First-principles data

## LiGdS2 (I41/amd)
r²SCAN shifted to the HSE06 gap results
static refractive index n(0): 2.36
high-frequency dielectric constant: 5.58
index of refraction at 589 nm: 2.50
long-wavelength birefringence: 0.019
birefringence at a wavelength of 589 nm: 0.028
Abbe value: 13

## rock-salt lead(II) sulfide
r²SCAN+rVV10 and r²SCAN results
scattering efficiency of the strongest Raman-active phonon: 0 ×10⁻⁹ per cm per sr
differential Raman cross section per unit volume summed over all lines: 0 ×10⁻⁹ per cm per sr
Tr(ε∞)/3: 14.36
measured: electronic permittivity = 18.4 (rock-salt)

## Hg2CdTeSe2 (Cmc21), negative charge carriers (e⁻)
r²SCAN with spin–orbit coupling results
remark: The undoped crystal's own electrons and holes change the coefficient by 10 μV/K or more up to 10¹⁸ per cm³ at 300 K, up to 10¹⁸ at 600 K and up to 10¹⁹ at 900 K, and the second set's often at heavier doping and lower temperature too. Those values hang on the gap, and on giving electrons and holes the same relaxation time. r2SCAN usually makes a gap too narrow. HSE06 gives these bands a gap of 0.29 eV
Seebeck coefficient α for a doping density of 1e+18/cm³ at 900 K: -83 uV/K
Seebeck coefficient α for a doping density of 1e+19/cm³ at 900 K: -94 uV/K

## C18H34N4O6 (P-1)
HSE results
calculated band gap: 4.93 eV

## Li2BaMnV2O8 (P-3)
r²SCAN+U results
Pugh's ratio B/G: 1.92
speed of sound (longitudinal): 5.85 km/s
sound velocity vT (shear mode): 3.24 km/s
Debye sound velocity vD: 3.61 km/s
Debye temperature TD: 464 K
κph,min: 1.3 W m-1 K-1

## Sr3AsClBr2 (P4/mmm)
r²SCAN+rVV10 results
remark: doubtful: it includes the strain energy of another functional's geometry
E_f: -2.28 eV per atom

## CrSeS (P63mc)
r²SCAN+rVV10 results
K0: 40 GPa

## La3Ni4P4O2 (I4/mmm), (1013) surface, ending in La over O (out of Ni2P2O), O (out of Ni2P2O), La, La, NiPO (out of Ni2P2O), NiPO (out of Ni2P2O), La, La, NiPO (out of Ni2P2O), NiPO (out of Ni2P2O) and La
r²SCAN results
vacuum work function: 3.30 eV

## huanzalaite (magnesium tungsten oxide), +2% biaxial strain parallel to (001)
GGA-PBEsol results
lowest ω_opt(Γ) (< 0 if imaginary): 90.32 1/cm

## Dy2Mn3Cu9P7 (P-6)
r²SCAN results
occupied P 3p band center relative to the Fermi level: -4.77 eV

## Li2CrTc3O8 (R3m)
r²SCAN+U shifted to the HSE06 gap results
static refractive index n(0): 3.06
high-frequency dielectric constant: 9.35
index of refraction at 589 nm: 2.71
long-wavelength birefringence: 0.858
birefringence at a wavelength of 589 nm: 0.506
energy at which direct absorption first reaches 1 per micrometre: 0.95 eV

## LiNi3Cl8 (C2/m)
r²SCAN+U+rVV10 results
magnetization: 0.25 T
spin polarization at the Fermi level: 100 %

## GaAl5SbAs5 (P3m1)
GGA-PBEsol results
lowest ω_opt(Γ) (< 0 if imaginary): 36.93 1/cm

## ZnGa4P4S (R3m)
HSE results
HSE06 Fermi surface complexity factor for electrons: 9.1
smallest principal electron effective mass (HSE06): 0.31 m0
me* (HSE06, heaviest direction): 0.79 m0
HSE06 minimum direct CB1–CB2 splitting near the CBM: 0.10 eV
assured Nv*K* for electrons (HSE06): 6.2
assured conduction-band density of states effective mass at the HSE06 level: 1.04 m0

## Y11Zn4Al9 (Cmmm)
r²SCAN results
imaginary part of the interband dielectric function at 3 eV: 15
imaginary part of the interband dielectric function at 5 eV: 6.1

## CaTi2O4-type magnesium aluminum oxide
r²SCAN results
O rms displacement from equilibrium along a, ⟨u_a²⟩^(1/2), at 298 K: 0.061 Å
u_rms(O) along b at 298 K: 0.059 Å
u_rms,∥c(O, 298 K): 0.061 Å

## Pd4Au3Al2 (C2/m)
r²SCAN results
real part of the dielectric constant at a wavelength of 633 nm: -7.9
ε″(633 nm): 13

## Ba2GeTe3 (P-3m1)
GGA-PBEsol results
ΘD (elastic): 191.6 K

## Cd5ZnSe2Te4 (P3m1), As substituting for Te (site 2 of 4), 1 in 16
HSE results
remark: doubtful: a missing or small moment may come from starting with too little spin, or none
calculated maximum bandgap in the neighbourhood of the Fermi energy: 1.033 eV
cell spin magnetic moment: 0.000 Bohr magnetons
maximum atom-resolved spin moment: 0.000 Bohr magnetons

## La6Co2Ag (Immm)
r²SCAN results
occupation n_5d per La atom: 2.3
occupied La 5d band center relative to the Fermi level: -1.44 eV
occupation n_4f per La atom: 0.2
occupied La 4f band center relative to the Fermi level: -1.25 eV
occupation n_3d per Co atom: 7.9
occupied Co 3d band center relative to the Fermi level: -1.60 eV

## La2Rh3IrGe4 (P-4m2)
r²SCAN results
K0: 129 GPa

## P21/c Pb2O3(100) on R3m BaTiO3(11-20)
r²SCAN+rVV10 with HSE06 band edges results
valence band offset Ev(Pb2O3) − Ev(BaTiO3): 1.30 eV
conduction band offset Ec(Pb2O3) − Ec(BaTiO3): -0.382 eV

## NbVO4 (Cmm2)
r²SCAN+U results
Pugh's ratio B/G: 2.38
speed of sound (longitudinal): 7.83 km/s
sound velocity vT (shear mode): 4.07 km/s
Debye sound velocity vD: 4.55 km/s
Debye temperature TD: 607 K
κph,min: 1.8 W m-1 K-1

## SrMgPtZn2 (Imm2)
r²SCAN results
average Bader volume of Sr: 19.1 Å^3
average Bader volume of Mg: 7.5 Å^3
average Bader volume of Pt: 32.9 Å^3
average Bader volume of Zn: 23.2 Å^3

## a-Al40O60 (at.%), Pt substitutional on Al (Pt_Al)
HSE results
remark: this method missed its lab check; a learned potential made the glass; often inside a band
standard deviation of the site distribution of vertical levels for the -2 to -3 transition, referenced to the valence band top: 0.35 eV

## La2TaIr4Si3 (P-4m2)
r²SCAN results
K0: 175 GPa

## TiNb3Mo4 (Pmmm)
r²SCAN results
C11: 335 GPa
C12: 153 GPa
C13: 150 GPa
C22: 274 GPa
C23: 204 GPa
C33: 284 GPa

## Ru4CoAl5 (P4/mmm), (110) surface, 8.3 Å film
N12 results
vacuum work function: 4.56 eV

## Mo2C(101) covered by Cu(001)
r²SCAN+rVV10 results
work of separation W_sep: 3.28 J/m^2
work of adhesion Wad (at most 2γ_metal): 3.28 J/m^2
angle of contact: 51.3 deg
equilibrium interfacial distance d0: 1.54 Å
measured: Cu on Mo2C: work of adhesion = 2.5 J/m² (1373 K, liquid metal, nonreactive, contact angle)

## CaAg(010)/Cu3Sn(100) interface
r²SCAN+rVV10 results
work of separation W_sep: 1.66 J/m^2
minimum distance across the interface d_min: 2.70 Å
work function difference (CaAg minus Cu3Sn): -2.11 eV

## Zn2MnS3 (Cc)
r²SCAN results
AFM ordering temperature (TN): 39 K
mean-field transition temperature TMF: 236 K
TCW: -244 K
spin-wave bandwidth: 25 meV
speed of the fastest magnons: 13 km/s

## K6Li4Ba5Mg5H30 (I-4)
an estimate of Ce³⁺'s light (r²SCAN+U ΔSCF and a learned potential's force constants) results
remark: in a strongly distorted host
Ce(III) luminescence Stokes shift (est.): 0.37 eV
estimated PL linewidth of each Ce(III) doublet component at T = 300 K: 325 meV